DFT results

tetragonal ScPt6Zn (P4/mmm) by r2SCAN -> cell volume per atom 15 Å^3/atom
bixbyite In2O3 (Ia-3), interstitial F next to interstitial F by HSE06 (remark: F_i–F_i can rearrange into a lower defect) -> (-2/-1) charge transition level above the VBM 1.39 eV, (-2/-1) charge transition level below the CBM 1.21 eV
orthorhombic Na2CrO4 (Cmcm) by HSE06 -> calculated smallest direct gap 4.28 eV
triclinic Y2Cu2Sn2Se5S (P1) by SevenNet-l3i5 (machine-learned potential) -> transverse acoustic velocity vT in polycrystalline form 1.722 km/s, Debye characteristic temperature from elastic data 197.3 K
tetragonal Sc2Rh5B2As (P4/mbm) by r2SCAN -> imaginary part of the dielectric constant due to interband transitions at 0.5 eV 32, imaginary part of the dielectric constant due to interband transitions at 0.75 eV 33, imaginary part of the dielectric constant due to interband transitions at 1 eV 25, imaginary part of the dielectric constant due to interband transitions at 1.25 eV 23, imaginary part of the dielectric constant due to interband transitions at 1.5 eV 23, imaginary part of the dielectric constant due to interband transitions at 2 eV 21
orthorhombic PdSe2 by r2SCAN -> cell volume per atom 23 Å^3/atom [expt.: volume 21.20 Å³/atom (diffraction)]
tetragonal Pt5Sn2 (P4/mmm) by r2SCAN -> calculated E_gap 0.0 eV
Pt, +2% uniaxial strain along [001] by HISS -> calculated E_gap 0.0 eV [expt.: unstrained Pt (Fm-3m): band gap 0 eV (a metal, no gap)]
cubic Ca3AsCl3 (Pm-3m), at 300 K by r2SCAN+rVV10 -> frequency at 50% cumulative lattice thermal conductivity 53 1/cm, frequency at 90% cumulative lattice thermal conductivity 153 1/cm
MgNbIrCu (F-43m) by r2SCAN -> elastic constant C11 204 GPa, elastic constant C12 163 GPa, elastic constant C44 78.9 GPa
tetragonal YRuIrP2 (I-4m2) by r2SCAN (remark: metallic, and in good metals electrons carry most of the heat) -> Pugh's ductility index (B/G) 1.83, longitudinal wave velocity 5.89 km/s, transverse wave speed cT 3.31 km/s, average speed of sound 3.68 km/s, Debye temperature (ΘD) 440 K, κ_min 1.1 W m-1 K-1
monolayer Bi2Te2Se stacked on monolayer GaSe by HSE06 with r2SCAN's spin-orbit shift -> calculated Eg(GaSe) 2.98 eV
trigonal ThFe2P2 (P3_221) by r2SCAN -> bulk modulus B 141 GPa
MgZnO2 (P3m1), at 600 K by r2SCAN -> κph 4.7 W m-1 K-1, lattice thermal conductivity κ_pure of isotopically pure material 4.7 W m-1 K-1, polycrystalline lattice thermal conductivity (100 nm grain size) 4.1 W m-1 K-1, phonon thermal diffusivity 1.3 mm²/s, isochoric volumetric heat capacity 3.62 MJ/(m³ K), Cv-weighted anharmonic phonon linewidth as % of frequency 6.1
triclinic Al11O15N (P1), antisite aluminum on the nitrogen sublattice by HSE06 -> (+3/+4) charge transition level above the VBM 4.19 eV, (+3/+4) charge transition level below the CBM 1.76 eV, (+2/+3) charge transition level above the VBM 4.77 eV, (+2/+3) charge transition level below the CBM 1.18 eV, (+1/+2) charge transition level above the VBM 4.88 eV, (+1/+2) charge transition level below the CBM 1.08 eV
trigonal CaCu2As2 (P-3m1) by BEEF-vdW -> cell volume per atom 20 Å^3/atom
anatase (TiO2), cobalt interstitial defect, in the growth that favours it most by r2SCAN with HSE06 band edges (remark: further charges may be stable) -> E_f(q = +4, EF = E_VBM) -7.76 eV, E_f(q = +3, EF = E_VBM) -6.97 eV, E_f(q = +2, EF = E_VBM) -4.86 eV
S (P3221) by r2SCAN -> effective mass of electrons 0.87 m0
rhombohedral Ca3Ni2Pd7 (R-3m) by r2SCAN -> electric field gradient Vzz at Ni 3.09 ×10²¹ V/m², electric field gradient asymmetry η at the nickel nucleus 0.00, absolute value of the nuclear quadrupole coupling constant of nickel 12.1 MHz, highest nuclear quadrupole resonance frequency of nickel 6.05 MHz
BaLa2PtO5 (P4/mbm), La 3d core level, reference: fcc lanthanum, in space group 225 by r2SCAN -> initial-state term of the binding energy shift ΔEB -2.38 eV
rhombohedral NaErS2 (R-3m), hydrogen interstitial defect, in the growth that favours it most by r2SCAN with HSE06 band edges -> E_f(q = +1, EF = E_VBM) 0.14 eV, E_f(q = -1, EF = E_VBM) 4.31 eV
Fm-3m TiC(100) on Fm-3m Co2MnSn(100) by r2SCAN+rVV10 -> ideal work of separation 4.50 J/m², shortest interatomic distance across the interface 1.86 Å, contact potential difference 0.28 eV
rhombohedral Mo6Ni7 (R-3m), (10-11) face, 8.0 Å film by HSE06 -> calculated E_gap 0.0 eV
monoclinic ZrO2 (P2_1/c), carbon substituting for oxygen paired with a fluorine interstitial defect by PBE0 (remark: C_O–F_i(-1) can rearrange into a lower defect; the host may rearrange around C_O–F_i(-1); C_O–F_i can rearrange into a lower defect; F_i can rearrange into a lower defect) -> binding energy Eb (C_O^{×} + F_i′ → (C_O–F_i)′, positive = bound) 1.54 eV
Ag4P2S7 (C2/c) by r2SCAN -> ΔEf -0.3 eV atom⁻¹
rhombohedral Cs4MnF6 (R-3c) by r2SCAN+U -> volume magnetization μ0M 0.23 T
cubic Mg4P6N12Te (I-43m) by r2SCAN shifted to the HSE06 gap -> lowest photon energy with direct absorption coefficient α_dir ≥ 10 μm⁻¹ 6.57 eV, α_direct at λ = 589 nm 0.00 per μm, ideal solar cell efficiency η (thickness L = 0.5 μm, direct absorption) 0.0 %
1L-antimonene on an Ir(111) electrode by r2SCAN+rVV10 -> unrelaxed W_sep 1.88 J/m², vertical distance between the monolayer and the surface 2.39 Å, contact work function 5.62 eV, sheet-induced vacuum level shift -1.09 eV
Ti8Ru3Pd (P4/mmm) by PET-OMat-S (machine-learned potential) -> softest optical mode frequency at q = 0 (negative if unstable) 52.55 1/cm
monoclinic BiP9 (P2_1/m) by the study of doping limits (r2SCAN+rVV10, against HSE06's band edges) -> n-type dopability limit below the conduction-band minimum (CBM) 0.10 eV
Cd2BeSSe2 (P3m1) by PBEsol (remark: doubtful) -> mean clamped-ion dielectric constant 6.864, zero-frequency electronic refractive index (directional average) 2.620
orthorhombic Sc6NiGa5 (Cmmm), (010) face, 20.8 Å film by r2SCAN -> electronic density of states near the Fermi level (within about 0.2 eV) 0.625 states/eV per atom